DFT results

We ran MN15-L on NbMoCuAl<sub>3</sub> in R3m, No. 160 and found that its DOS within ~0.2 eV of E<sub>F</sub> is 0.305 states/eV per atom.
We ran r²SCAN on RhPt9Ga2 in P4/mmm and found that its bulk modulus B is 246 GPa.
When SrFeAl<sub>9</sub> in P6<sub>3</sub>/mmc, No. 194 is calculated with r²SCAN, the magnetic moment per atom is 0.00 μB per atom.
When C12H10Cl2N4Zn in C2/c is calculated with r2SCAN+rVV10, the shear modulus is 4.4 GPa, the E is 12.1 GPa, the Poisson's ratio ν is 0.39, the volumetric mass density is 1.76 g cm⁻³, the incompressibility K is 16.9 GPa and the universal elastic anisotropy index is 3.7.
When Li on Mg's site in forsterite (Mg2SiO4) in Pnma (site 4a at 0 0 0) is calculated with r2SCAN with HSE06 band edges (remark: further charges may be stable), the ZPL (e⁻ capture at q = 0) is 4.83 eV, the Franck–Condon shift for electron capture at charge 0 is 1.39 eV, the ⟨ħω⟩ (e⁻ capture, initial q = 0) is 79 meV, the lower bound on the electron–phonon coupling strength (Huang–Rhys S) for electron capture at defect charge 0 is 17.6, the classical barrier for electron capture by multiphonon emission at a center of charge 0 is 2.12 eV and the luminescence peak if a centre of charge 0 captures an electron radiatively is 3.44 eV.
We ran r²SCAN on MgHf<sub>3</sub>Ni<sub>8</sub> in R3m, No. 160 and found that its d<sub>NN</sub>(Ni–Ni) is 2.39 angstrom, its shortest Hf–Ni bond length is 2.76 angstrom and its shortest Mg–Ni bond length is 2.79 angstrom.
We ran r2SCAN+rVV10 on Fm-3m Au(111) on Fm-3m K2S(111) (remark: this method failed a lab check: work of separation) and found that its work of interfacial separation is 0.457 J m-2.
We ran r²SCAN on MnV<sub>2</sub>Se<sub>4</sub> in C2/m, No. 12 (temperature: 300 K) and found that its frequency below which phonons contribute 50% of κ<sub>L</sub> is 63 cm^-1 and its frequency below which phonons contribute 90% of κ<sub>L</sub> is 128 cm^-1.
When Cs2HfBr5I in I4mm (+2% uniaxial strain along [110]) is calculated with r²SCAN, the length of lattice vector a is 7.954 angstrom, the unit-cell edge length c is 11.05 angstrom, the volumetric mass density is 4.611 g cm⁻³, the average nearest-neighbour interatomic distance is 2.934 angstrom, the smallest first-neighbour distance of hafnium is 2.608 angstrom and the maximum first-shell bond length around hafnium is 2.874 angstrom.
When AuAmBr<sub>6</sub> in C2/m, No. 12 is calculated with r2SCAN+rVV10, the shortest Au–Br bond length is 2.49 angstrom and the shortest Am–Br bond length is 2.73 angstrom.
When TiFeNiRh in Pmmm, No. 47 is calculated with r2SCAN+SOC, the spin-only saturation magnetization μ₀M_s is 0.62 T.
When Fe3Rh3Pt2 in Pmmm is calculated with r²SCAN, the magnetic moment per atom is 0.40 μB per atom.
We ran r²SCAN on Ba3TiIr2O9 in P63/mmc and found that its u<sub>rms</sub>,∥c(O, 298 K) is 0.082 angstrom and its r.m.s. amplitude of thermal vibration of O transverse to the c-axis at T = 298 K is 0.083 angstrom.
We ran GW (G₀W₀@r2SCAN) on lead zirconate titanate 50/50 in P4mm, No. 99 and found that its calculated energy band gap is 3.78 eV.
We ran r²SCAN on HfFeGa<sub>5</sub> in P4/mmm, No. 123 and found that its ρλ figure of merit along the worst transport axis is 25.0 ×10⁻¹⁶ Ω m².
We ran r²SCAN on ZrCrAl<sub>5</sub> in P4/mmm, No. 123 and found that its abs. cross section per particle volume (small sphere in water, 400–700 nm) is 14 μm²/μm³ and its abs. cross section per particle volume (small sphere in water, 700–1350 nm) is 7.3 μm²/μm³.
When KY<sub>3</sub>Ag<sub>2</sub>Se<sub>6</sub> in C2/m, No. 12 is calculated with r2SCAN+SOC, the spin splitting ΔE<sub>VB</sub> is 0.00 meV, the spin-splitting parameter α of the valence band is 0.00 eV Å, the conduction-band spin splitting is 0.00 meV and the conduction-band spin-splitting coefficient α is 0.00 eV Å.
We ran r2SCAN+U on La<sub>3</sub>Al<sub>2</sub>TiO<sub>9</sub> in C2/m, No. 12 and found that its volumetric mass density is 6.44 g cm⁻³.
When Ag<sub>3</sub>SiF<sub>7</sub> in Cm, No. 8 is calculated with QSGW, the calculated min. direct gap is 5.737 eV.
We ran r²SCAN on Y<sub>2</sub>Pt<sub>4</sub>Ga<sub>5</sub> in Fmmm, No. 69 and found that its V<sub>zz</sub>(Y) is 13.2 ×10²¹ V/m² and its EFG asymmetry (Y) is 0.25.
We ran r2SCAN+SOC on holes in AgPSe3 in C2/m (remark: The undoped crystal's own electrons and holes change the coefficient by 10 μV/K or more up to 10¹⁹ per cm³ at 900 K, and the second set's often at heavier doping and lower temperature too. Those values hang on the gap, and on giving electrons and holes the same relaxation time. r2SCAN usually makes a gap too narrow. HSE06 gives these bands a gap of 1.53 eV) and found that its peak τ-scaled power factor σS²/τ at 300 K is 23 ×10¹⁰ W/(m K² s), its peak τ-scaled power factor σS²/τ at 600 K is 45 ×10¹⁰ W/(m K² s) and its peak τ-scaled power factor σS²/τ at 900 K is 62 ×10¹⁰ W/(m K² s).
Experimentally, PtPb4 (P4/nbm) has a volume of 26.55 Å³/atom (diffraction). When PtPb<sub>4</sub> in P4/nbm, No. 125 is calculated with r²SCAN, the volume per atom is 27.6 Å3/atom.
When Ca<sub>2</sub>ScVO<sub>6</sub> in P2<sub>1</sub>/c, No. 14 (temperature: 300 K) is calculated with r²SCAN, the frequency below which phonons contribute 50% of κ<sub>L</sub> is 104 cm^-1 and the frequency below which phonons contribute 90% of κ<sub>L</sub> is 303 cm^-1.
We ran r2SCAN+rVV10 on Ba<sub>2</sub>LaAg<sub>5</sub>Se<sub>6</sub> in C2/m, No. 12 and found that its formation energy relative to the convex hull is 0.0 meV/atom, its cohesive energy per atom is 4.12 eV/atom and its volumetric mass density is 6.52 g cm⁻³.